Sr2Rh6P5 [I4/mmm] by DFT (r2SCAN) → volume 17 Å³/atom
rhombohedral Cs2 O6 Se2 Sr1 [No. 166] by DFT (r2SCAN) → mean Bader basin volume (Cs) 33.4 Å³, mean Bader basin volume (Sr) 17.3 Å³, mean Bader basin volume (Se) 16.9 Å³, mean Bader basin volume (O) 17.8 Å³
Tl2TcI2Cl4 [C2/m] by r2SCAN+rVV10 → electron mass (at 11° from the normal to the bc plane) 1.1 m_e, electron mass (at 11° from c) 2.6 m_e, electron mass (along b) 2.6 m_e
(101) δ-Mn<sub>2</sub>GeO<sub>4</sub> surface, top layer O, then O by r2SCAN+U → moment within spheres of topmost atoms (Mn) 3.99 μB
orthorhombic Co1 Pt1 Zr2 [No. 26] by DFT-PBEsol → volume 17 Å³/atom
tetragonal Fe1 Nb1 Ru2 [No. 123] by DFT-PBEsol (remark: without LO-TO splitting) → highest zone-center phonon 244 cm-1
triclinic C<sub>13</sub>H<sub>14</sub>AgClN<sub>2</sub>O<sub>4</sub>S<sub>2</sub> [No. 2] by r2SCAN+rVV10 → elastic constant (C44) 7.9 GPa, elastic constant (C55) 7.7 GPa, elastic constant (C66) 3.6 GPa, elastic constant (C14) 4.4 GPa, elastic constant (C15) -1.4 GPa, elastic constant (C16) -0.8 GPa
tetragonal B1 Ca1 Rh1 [No. 129] by r2SCAN+rVV10 → field gradient Vzz (Ca) -2.44 ×10²¹ V/m², field gradient's asymmetry (Ca) 0.00, quadrupole coupling size (Ca) 2.40 MHz, highest NQR line (Ca) 0.515 MHz, field gradient Vzz (Rh) 11.7 ×10²¹ V/m², field gradient's asymmetry (Rh) 0.00
tetragonal Ag1 Be2 Pd3 [No. 123] by DFT (r2SCAN) → volume 13 Å³/atom
Co3Ru [P-6m2] by DFT (r2SCAN) → absorption of a small sphere in water (400 to 700 nm) 8.1 μm²/μm³, absorption of a small sphere in water (700 to 1350 nm) 2.5 μm²/μm³
orthorhombic Cr1 O5 Pt1 Y1 [No. 31] by r2SCAN+U → largest atomic moment 2.40 μB, magnetisation 0.00 T, lead of parallel spins over the best other order -4 meV per magnetic atom
rhombohedral Ag1 Co1 Pd2 [No. 160] by DFT (r2SCAN) → calculated band gap 0.0 eV
hexagonal Mo1 S1 Se1 [No. 187] by r2SCAN+rVV10 → elastic constant (C11) 209 GPa, elastic constant (C12) 52.5 GPa, elastic constant (C13) 11.0 GPa, elastic constant (C33) 48.6 GPa, elastic constant (C44) 15.5 GPa
Na2In2GeSe6 [Cc] by optB88-vdW → volume 29 Å³/atom [lab value: volume = 28.33 Å³/atom (293 K, diffraction)]
rhombohedral H6 K2 O6 Po1 [No. 148] by DFT (r2SCAN) → electrons per atom (filled shells, H 1s) 0.3, band centre from the valence band top (filled shells, H 1s) -6.15 eV
cubic Ni7 Sc1 [No. 225] by DFT (r2SCAN) → interband ε2 (0.5 eV) 89, interband ε2 (0.75 eV) 54, interband ε2 (1 eV) 52, interband ε2 (1.25 eV) 33, interband ε2 (1.5 eV) 27, interband ε2 (2 eV) 20
wurtzite-derived Mg<sub>2</sub>PN<sub>3</sub>, (100) biaxial strain, ε = +2% by DFT-PBEsol → calculated smallest direct gap 4.277 eV
trigonal SiO<sub>2</sub>(01-11)/rhombohedral Al<sub>2</sub>O<sub>3</sub>(01-12) heterostructure, lattice match 2 by r2SCAN+rVV10 with HSE06 band edges → valence offset (film less substrate) -0.138 eV, conduction offset (film less substrate) -0.470 eV
NASICON-type CaTi<sub>4</sub>(PO<sub>4</sub>)<sub>6</sub> by DFT (r2SCAN) → elastic constant (C15) -1.1 GPa
(11-20) hexagonal C2 In1 Nb4 Ni1 surface [No. 187], film 7.8 angstroms in thickness by BLYP → density of states within about 0.2 eV of the Fermi level 0.579 states/eV per atom
(20-1) monoclinic As2 Co1 Cr1 Ti2 surface [No. 11] by r2SCAN+rVV10 → surface energy 2.1 J/m2
tetragonal Ca2 In1 N1 Ru1 [No. 123] by DFT (r2SCAN) → mean Bader basin volume (Ca) 13.2 Å³, mean Bader basin volume (Ru) 24.8 Å³, mean Bader basin volume (In) 33.5 Å³, mean Bader basin volume (N) 12.9 Å³
monoclinic Pt2 Zn3 Zr2 [No. 12] by DFT (r2SCAN) → reflectance (450 nm) 46 %, reflectance (550 nm) 50 %, reflectance (633 nm) 54 %, reflectance (650 nm) 55 %
monoclinic K2 Pu1 Se4 U1 [No. 10] by r2SCAN+rVV10 → electrons per atom (filled shells, Pu 5f) 5.4, band centre from the Fermi level (filled shells, Pu 5f) -1.19 eV, electrons per atom (filled shells, Se 4p) 4.7, band centre from the Fermi level (filled shells, Se 4p) -3.38 eV